| crystal | space group | case | method | remark | result | expt. |
|---|---|---|---|---|---|---|
| rhombohedral Bi4Ga4CdS | R3m | - | r2SCAN+rVV10 | - | shear modulus of elasticity 23.4 GPa; elastic modulus 60.1 GPa; Poisson's ratio (μ) 0.29; ρ_calc 6.92 g cm⁻³; bulk modulus of elasticity 47.0 GPa; universal anisotropy index A^U 0.69 | - |
| tetragonal MoNbMnO6 | P4_2nm | - | r2SCAN+U and HSE06 | - | effective e33 along the optimum direction 3.21 C/m²; largest longitudinal piezoelectric charge coefficient 24.9 pC/N; maximum shear piezoelectric response d_shear 64.6 pC/N; hydrostatic d coefficient magnitude 0.2 pC/N; maximum g33 over all directions 24.3 mV m/N; max. coupling kt² 3.9 % | - |
| Cu3B7O13Br | F-43c | - | r2SCAN meta-GGA | - | √⟨u²⟩ per Cartesian component for Cu at 298 K 0.120 Å; √⟨u²⟩ per Cartesian component for B at 298 K 0.065 Å; √⟨u²⟩ per Cartesian component for O at 298 K 0.063 Å; √⟨u²⟩ per Cartesian component for Br at 298 K 0.124 Å | - |
| (100) tetragonal Ag2MgGeSe4 surface | I-4 | 8.9 Å thin film | HSE06 hybrid DFT | - | surface ionization energy 6.41 eV | - |
| orthorhombic KHg2SO3Cl3 | Cmc2_1 | - | r2SCAN+rVV10 | - | elastic tensor component C44 14.2 GPa; elastic tensor component C55 3.8 GPa; elastic tensor component C66 7.8 GPa | - |
| rhombohedral CrLaO3 | R-3c | - | r2SCAN+U | - | thermal pressure coefficient along the a axis at room temperature 3.4 MPa/K; thermal pressure coefficient along the b axis at room temperature 3.4 MPa/K; compressive thermal stress along c per unit temperature rise in a fixed cell at room temperature 5.8 MPa/K | - |
| cubic Ni2Ti4C | Fd-3m | - | r2SCAN meta-GGA | metallic, and in good metals electrons carry most of the heat | bulk/shear modulus ratio 2.03; compressional wave velocity 7.23 km s⁻¹; S-wave velocity VS 3.94 km s⁻¹; mean sound speed 4.39 km s⁻¹; Debye temperature TD 555 K; minimum lattice thermal conductivity κ_min 1.5 W/m·K | - |
| monoclinic Cu3Ni2Ru | Pm | under biaxial strain of +1% in the (010) plane | r2SCAN meta-GGA | - | volume 11.7 Å^3/atom | - |
| ThOSe | P4/nmm | - | r2SCAN+D4 | - | volume 19.1 Å^3/atom | volume 19.10 Å³/atom (diffraction) |
| rhombohedral AlNa2RbH6 | R3 | - | r2SCAN meta-GGA | - | energy above the convex hull 63 meV/atom; cohesive energy 2.29 eV/atom; ρ_calc 1.94 g cm⁻³ | - |
| monoclinic GeTaSe4 | C2/m | - | r2SCAN+rVV10 | - | N(EF) with SOC 0.34 per eV per atom | - |
| tetragonal IrMg3Sr | P4/nmm | - | r2SCAN meta-GGA | - | ⟨ε2^inter⟩ (800–2500 nm) 7.1 | - |